Calculated properties

monoclinic Rb2Ce2MgSe6 (space group C2/m)
functional: r²SCAN+rVV10
hull distance: 68 meV per atom
cohesive energy Ec: 4.26 eV atom⁻¹
density: 4.42 g/cm^3

hexagonal Hf4MgC2As (space group P-6m2), under uniaxial strain of +1.6% in the [0001] direction, other dimensions fixed
functional: r²SCAN
mean nearest-neighbour (NN) spacing: 2.477 Å
min. Mg–1NN distance: 3.343 Å
distance from magnesium to the furthest atom in its first coordination sphere: 3.344 Å

orthorhombic chromium orthovanadate
functional: a learned potential, at 300 K with vibrations, on a structure that the potential relaxed and DFT didn't
volume at 300 K from a machine-learned potential including vibrational effects: 11.49 A^3/atom
observed: volume = 11.38 Å³/atom (diffraction)

C3H5N3O8 (space group Cmc21), -1.5% biaxial strain in the (001) plane, other dimensions held
functional: LDA
calculated bandgap: 3.50 eV

α-aluminum oxide, P(i) center
functional: r²SCAN with HSE06 band edges
(1+/3+) charge transition level above the VBM: 4.32 eV
(1+/3+) charge transition level below the CBM: 3.77 eV

monoclinic CsNaAgH3 (space group P2_1/m)
functional: r²SCAN
calculated Eg^dir: 2.53 eV

triclinic ordered TeBrCl (space group P1)
functional: HSE06, with r²SCAN's spin-orbit correction
calculated bandgap of the PV cell absorber: 1.72 eV

trigonal LaYCu2O4 (space group P-3m1), superlattice period 1 + 1
functional: HSE
calculated bandgap: 3.94 eV

monoclinic Sr3Cu4Al2 (space group C2/m), K(Sr) center (15-fold site), 1 out of 9
functional: HSE
substitutional energy: 1.23 eV

SrMgIrZn (space group R3m)
functional: r²SCAN
average Sr Bader charge: 1.31 e
average Mg Bader charge: 1.22 e
average Ir Bader charge: -2.32 e
average Zn Bader charge: -0.21 e

monoclinic ScBrI2 (space group C2/m), under 3 GPa
functional: HSE06+D3
lowest optical-branch frequency at the BZ center (negative for an imaginary mode): 44.98 cm⁻¹

orthorhombic ErCoGe2 (space group Cmcm)
functional: r²SCAN
λ at the reflectance dip: 520 nm
reflectance at the dip: 37 %

orthorhombic magnesium dititanate (space group Cmc2_1), temp. 300 K
functional: r²SCAN
frequency at which the normalised accumulated lattice thermal conductivity reaches 50%: 73 cm⁻¹
frequency at which the normalised accumulated lattice thermal conductivity reaches 90%: 267 cm⁻¹

orthorhombic SrMg2Cu (space group Cmcm)
functional: r²SCAN
electric field gradient Vzz at Sr: 3.01 ×10²¹ V/m²
ηQ(Sr): 0.40
absolute value of eQV_zz/h at the strontium nucleus: 22.2 MHz
highest nuclear quadrupole resonance frequency of strontium: 3.65 MHz
electric field gradient Vzz at Mg: 0.89 ×10²¹ V/m²
ηQ(Mg): 0.85

monoclinic Sc6Sb5Se (space group C2/m)
functional: r²SCAN
real dielectric function ε1(633 nm): 9.0
imaginary part of the dielectric constant at a wavelength of 633 nm: 14

orthorhombic Ti6AuZn5 (space group Cmmm)
functional: r²SCAN
magnitude of ms(Ti) with SOC: 0.73 Bohr magnetons

hexagonal Zr6NbBi2 (space group P-62m)
functional: r²SCAN
absolute value of eQV_zz/h at the bismuth nucleus: 35.6 MHz
highest nuclear quadrupole resonance frequency of bismuth: 5.93 MHz

hexagonal TaWC2 (space group P6_3/mmc)
functional: r²SCAN
calculated bandgap: 0.00 eV

I-42d CuAlS2(110) on Fm-3m CdF2(110)
functional: r²SCAN+rVV10
separation work: 1.49 J m-2
d_min (film–substrate): 1.76 Å
potential step due to the interface dipole: 1.92 eV

orthorhombic Cd2ZnS3 (space group Imm2)
functional: r²SCAN+rVV10
B0: 68 GPa

rhombohedral Na2TlYBr6 (space group R3)
functional: r²SCAN shifted to the HSE06 gap + spin-orbit coupling
threshold energy for direct absorption of 1 per micrometer: 4.54 eV
calculated onset energy in excess of the band gap Eg: 0.06 eV
threshold energy for direct absorption of 10 per micrometer: 4.59 eV
absorption coefficient at 589 nm from direct transitions: 0.00 per μm
η_max of an ideal 0.5 μm thick solar cell (direct transitions only): 0.0 %

rhombohedral ordered PbZr0.5Ti0.5O3 (space group R3m), Bi(Pb) center, on the 3a site, fractional coordinates 0, 0, 0.5
functional: HSE
(0/1+) charge transition level above the VBM: 3.20 eV
donor ionization energy (0/1+): 0.70 eV

orthorhombic KIn(TeO3)2 (space group Pnma)
functional: r²SCAN
remark: without LO-TO splitting
ω_max(Γ): 807 cm⁻¹

tetragonal ZnCoSe2 (space group P-4m2)
functional: r²SCAN
B0: 65 GPa